Calculated properties

According to PBEsol+DMFT, HfNbN2 in P-6m2 (1 + 1 superlattice) has a γ of 3.068 mJ/(mol K²).

According to PBEsol+DMFT, TiCoNiZn in I$\bar{4}$m2 has a γ of 7.096 mJ/(mol K²).

According to PBEsol+DMFT, the (110) face of FeCoSb$_4$ in P2/m (thickness t = 8.4 Å) has a γ of 17.118 mJ/(mol K²).

According to PBEsol+DMFT, CoCuAl$_2$ in Fm$\bar{3}$m has a γ of 6.796 mJ/(mol K²).

At the PBEsol+DMFT level, the (100) face of TaMoSi in Pnma (thickness t = 6.8 Å) shows a γ of 4.722 mJ/(mol K²).

According to PBEsol+DMFT, NiAsS in Pmn21 has a γ of 5.853 mJ/(mol K²).

At the PBEsol+DMFT level, W$_2$Mo$_2$RuRhCo$_{10}$ in Imm2 shows a γ of 55.84 mJ/(mol K²).

According to PBEsol+DMFT, FeCo$_4$In$_5$ in P4/mmm ([110] axis strained uniaxially by +1.6%) has a γ of 48.57 mJ/(mol K²).

According to PBEsol+DMFT, HfPtNiZn in F$\bar{4}$3m has a γ of 6.192 mJ/(mol K²).

At the PBEsol+DMFT level, Cr$_2$FeGaN in P4/mmm shows a γ of 36.480 mJ/(mol K²).

At the PBEsol+DMFT level, Ti$_2$WAl in P4/mmm shows a γ of 6.008 mJ/(mol K²).

According to PBEsol+DMFT, RuGe in Pm-3m has a γ of 0.880 mJ/(mol K²).

At the PBEsol+DMFT level, CrRhNi$_2$ in F222 shows a γ of 35.468 mJ/(mol K²).

At the PBEsol+DMFT level, the (001) surface of CrB4 in Pnnm (5.7 Å film) shows a γ of 8.785 mJ/(mol K²).

At the PBEsol+DMFT level, Co$_3$Ni in P6$_3$/mmc (at p = 8 GPa) shows a γ of 76.72 mJ/(mol K²).

According to PBEsol+DMFT, LaCoSb$_2$ in P4/nmm has a γ of 22.432 mJ/(mol K²).

At the PBEsol+DMFT level, Ti5VAl2C4 in P-3m1 shows a γ of 10.48 mJ/(mol K²).

At the PBEsol+DMFT level, B20-type manganese monogermanide (MnGe) (under biaxial strain of -1% in the (111) plane) shows a γ of 19.032 mJ/(mol K²). In the lab, unstrained MnGe (P213) shows a Sommerfeld coefficient of 16 mJ/(mol K²).

According to PBEsol+DMFT, CrWN2 in Cm (-2.25% biaxial strain in the (001) plane, other dimensions held) has a γ of 21.100 mJ/(mol K²).

At the PBEsol+DMFT level, CrRh4 in I4/m shows a γ of 34.875 mJ/(mol K²).

At the PBEsol+DMFT level, BaCaNi$_2$Si$_2$ in P4mm shows a γ of 10.272 mJ/(mol K²).

According to PBEsol+DMFT, CoV3Ge2 in P3m1 has a γ of 19.872 mJ/(mol K²).

At the PBEsol+DMFT level, NbW$_2$Al in P4/mmm (ordering with P4/mmm symmetry, 33% of pairs unlike) shows a γ of 8.040 mJ/(mol K²).

At the PBEsol+DMFT level, Ti$_2$SiN in P6$_3$/mmc shows a γ of 3.816 mJ/(mol K²).

According to PBEsol+DMFT, CoNiAs in P4/nmm has a γ of 2.508 mJ/(mol K²).

According to PBEsol+DMFT, CoAu$_3$Ta$_4$ in P$\bar{3}$m1 has a γ of 13.760 mJ/(mol K²).

According to PBEsol+DMFT, Zr$_2$NbTaN$_4$ in Pmm2 has a γ of 7.776 mJ/(mol K²).

According to PBEsol+DMFT, NbC (niobium carbide) in P6$_3$/mmc has a γ of 2.318 mJ/(mol K²). Measurements on NbC (Fm-3m) find a Sommerfeld coefficient of 2.6 mJ/(mol K²) (low-temperature specific heat).

According to PBEsol+DMFT, Ta$_4$NiPt in I422 has a γ of 12.828 mJ/(mol K²).

At the PBEsol+DMFT level, Y$_3$TiO in Pm$\bar{3}$m shows a γ of 16.630 mJ/(mol K²).

According to PBEsol+DMFT, RuAl$_5$ in P$\bar{3}$m1 has a γ of 6.762 mJ/(mol K²).

At the PBEsol+DMFT level, PdAu3Sn6 in P3m1 shows a γ of 8.47 mJ/(mol K²).